DFT results

CsCl-type RuGa by PBEsol → mean coefficient of linear thermal expansion at room temperature 10.27 ppm/°C, average Grüneisen parameter at room temperature 2.350, isobaric heat capacity C_p at room temperature 49.22 J/(mol K), entropy at 298.15 K 65.48 J/(mol K)
SrHg (space group Pm-3m, cubic) by PBEsol → mean coefficient of linear thermal expansion at room temperature 23.03 ppm/°C, average Grüneisen parameter at room temperature 1.694, isobaric heat capacity C_p at room temperature 51.92 J/(mol K), entropy at 298.15 K 108.52 J/(mol K)
YScSi2O7 (space group C2) by PET-OMAD-S (machine-learned potential) → mean coefficient of linear thermal expansion at room temperature 0.819 ppm/°C, average Grüneisen parameter at room temperature 0.146, isobaric heat capacity C_p at room temperature 188.6 J/(mol K), entropy at 298.15 K 178.0 J/(mol K)
scheelite-type BaMoO4 (space group I4_1/a, tetragonal) by PBEsol → mean coefficient of linear thermal expansion at room temperature 12.29 ppm/°C, average Grüneisen parameter at room temperature 1.180, isobaric heat capacity C_p at room temperature 118.20 J/(mol K), entropy at 298.15 K 151.14 J/(mol K) [lab value: linear thermal expansion coefficient 8.53 10⁻⁶/K (powder, 298 to 1273 K, high-temperature X-ray diffraction), heat capacity 114.7 J/(mol K) (298 K), standard entropy 152.7 J/(mol K) (298.15 K, low-temperature calorimetry)]
θ-TaN (space group P-6m2) by PBEsol → mean coefficient of linear thermal expansion at room temperature 4.099 ppm/°C, average Grüneisen parameter at room temperature 1.546, isobaric heat capacity C_p at room temperature 37.30 J/(mol K), entropy at 298.15 K 33.90 J/(mol K) [lab value: TaN (hcp): linear thermal expansion coefficient 3.6 10⁻⁶/K; TaN (phase not stated): standard entropy 41.8 J/(mol K) (single crystal, 298 K); TaN (ε, hexagonal, P-62m): heat capacity 41 J/(mol K)]
Sn3PbTe4 (space group Pm-3m, cubic) by PET-OMAD-S (machine-learned potential) → mean coefficient of linear thermal expansion at room temperature 21.75 ppm/°C, average Grüneisen parameter at room temperature 2.118, isobaric heat capacity C_p at room temperature 205.28 J/(mol K), entropy at 298.15 K 414.80 J/(mol K)
Co4Al5Si3 (space group P-43m) by PBEsol → mean coefficient of linear thermal expansion at room temperature 9.182 ppm/°C, average Grüneisen parameter at room temperature 1.512, isobaric heat capacity C_p at room temperature 272.2 J/(mol K), entropy at 298.15 K 292.8 J/(mol K)
Cu3ScAl2O6 (space group C2/m, monoclinic) by r2SCAN → mean coefficient of linear thermal expansion at room temperature 5.075 ppm/°C, average Grüneisen parameter at room temperature 0.901, isobaric heat capacity C_p at room temperature 220.3 J/(mol K), entropy at 298.15 K 217.0 J/(mol K)